| formula | symmetry | case | functional | remark | result | experimental value |
|---|---|---|---|---|---|---|
| β-W(100)/InTaO4(010) stack | - | - | r2SCAN+rVV10 | this method failed a lab check: work of separation | W_sep 2.72 J/m2 | - |
| AgZn4Ga4 | I4/mmm, No. 139 | - | r²SCAN | - | ρλ product along the least favorable axis 8.61 ×10⁻¹⁶ Ω m² | - |
| KGd2CuSe4 | Cmcm | - | r2SCAN+rVV10 | - | band gap pressure coefficient -31.8 meV/GPa; calculated hydrostatic deformation potential of the gap (dE_g/dlnV) 1.58 eV; calculated rate of change of the minimum vertical gap with the natural logarithm of volume 1.07 eV; relative change in magnetic moment per unit volumetric strain, (dM/M)/(dV/V) 0.01; bulk modulus of elasticity 49.7 GPa | - |
| AuCu4 | Immm, No. 71 | (010) slab, 3.5 Å thick film | HSE06 | - | work function φ 4.4 eV | - |
| Hf4CN | I41md | - | r²SCAN | - | average QTAIM atomic volume of Hf 17.0 Å^3; average QTAIM atomic volume of C 14.8 Å^3; average QTAIM atomic volume of N 12.0 Å^3 | - |
| Hf2Pd9Sn | P4/mmm | - | r²SCAN | - | 450 nm reflectance 63 %; 550 nm reflectance 59 %; 633 nm reflectance 56 %; 650 nm reflectance 56 % | - |
| Mn5Ru | Cmmm, No. 65 | - | r²SCAN | doubtful: it relaxed to a cell whose proportions differ from the given one's by over 8% | min. optical phonon freq. at Γ (imag. as negative) 176.0 1/cm | - |
| Ti2PtRuSi2 | Pmn21, No. 31 | - | r²SCAN | - | D_calc 8.494 g/cc; ⟨d_NN⟩ 2.479 Å; lattice parameter along the a axis 3.834 Å; lattice constant b 6.299 Å; lattice constant c 7.254 Å; mean distance d_avg of the 12 nearest atoms from the Ru site 2.721 Å | - |
| RbTlSe3 | P21/c | (120) surface | r²SCAN | - | γ_surf 0.1 J/m2 | - |
| Ru(HF2)F4 | P-1, No. 2 | - | r2SCAN+rVV10 shifted to the HSE06 gap | - | direct optical absorption onset E_onset at 1 μm⁻¹ 3.19 eV; calculated energy difference ΔE (absorption onset minus band gap) 0.01 eV; direct optical absorption onset E_onset at 10 μm⁻¹ 3.21 eV; α at 589 nm (direct transitions only) 0.00 per μm; ideal PCE at 0.5 μm absorber thickness (direct transitions only) 1.9 % | - |
| Sr3ZnPdO6 | R-3c, No. 167 | - | r²SCAN | - | stiffness coefficient c11 206 GPa; stiffness coefficient c12 80.6 GPa; stiffness coefficient c13 65.7 GPa; stiffness coefficient c33 250 GPa; stiffness coefficient c44 48.3 GPa; stiffness coefficient c14 0.8 GPa | - |
| Zn2GaSbO6 | R3, No. 146 | - | r²SCAN | - | powder SHG coefficient 1.28 pm/V; maximum SHG coefficient d for parallel pump and harmonic polarizations 1.85 pm/V; Miller's ratio 0.037 pm/V | - |
| caesium magnesium fluoride | Pm-3m, No. 221 | initial space group: Pm-3m | HSE06 | - | lattice parameter along the a axis 4.210 Å; D_calc 4.766 g/cc; ⟨d_NN⟩ 2.280 Å; minimum distance from Mg to any other atom 2.105 Å | - |
| Mg5In6 | P-1, No. 2 | - | r²SCAN | - | ε_2 at 0.5 eV excluding the intraband (Drude) term 72; ε_2 at 0.75 eV excluding the intraband (Drude) term 30; ε_2 at 1 eV excluding the intraband (Drude) term 25; ε_2 at 1.25 eV excluding the intraband (Drude) term 29; ε_2 at 1.5 eV excluding the intraband (Drude) term 21; ε_2 at 2 eV excluding the intraband (Drude) term 19 | - |
| C6H15NO2 | P-1, No. 2 | - | r2SCAN+rVV10 | - | cell volume per atom 8 Å³/atom | volume 8.81 Å³/atom (diffraction) |
| Cs2CdV2O6Cl2 | Cm, No. 8 | - | r²SCAN | - | Pugh's ratio B/G 1.57; longitudinal elastic wave velocity (v_l) 3.36 km/s; transverse sound velocity 1.97 km/s; average sound velocity 2.19 km/s; Debye temperature 235 K; minimum lattice thermal conductivity 0.53 W/m·K | - |
| YCu5(10-10)/NbAs(103) stack | - | - | r2SCAN+rVV10 | - | W_sep 2.47 J/m2; minimum distance across the interface d_min 2.22 Å; junction contact potential -1.49 eV | - |
| FeIr5 | P4/mmm | - | r²SCAN | - | DOS at E_F with SOC 0.83 per eV per atom; SOC-corrected cohesive energy 6.14 eV per atom | - |
| Al5MoO9 | P-3 | - | r²SCAN | - | magnetic moment per atom 0.0 μB/atom | - |
| Zr3Mn2Au | P4/mmm, No. 123 | - | r²SCAN | - | cell volume per atom 19 Å³/atom | - |
| Ca(100)/TiN(100) stack | - | - | r2SCAN+rVV10 | - | W_sep 0.948 J/m2; minimum distance across the interface d_min 2.47 Å; junction contact potential 0.0418 eV | - |
| Cu2MgO4 | I41/a, No. 88 | - | r²SCAN | - | shear modulus 70.9 GPa; Young's modulus (Y) 183 GPa; lateral contraction ratio ν 0.29; D_calc 5.33 g/cc; bulk modulus of elasticity 144 GPa; elastic anisotropy (universal index) 0.45 | - |
| MnO2 | I4/m | - | HSE06 | - | calculated band gap E_g 3.1 eV | band gap 1.3 eV (α) |
| yttrium orthoscandate | R-3, No. 148 | holes in the valence band | HSE06 with spin–orbit coupling | - | S (900 K, doping 1e+18 cm⁻³) 901 uV/K; S (900 K, doping 1e+19 cm⁻³) 703 uV/K; S (900 K, doping 1e+20 cm⁻³) 505 uV/K; S (900 K, doping 1e+21 cm⁻³) 306 uV/K | - |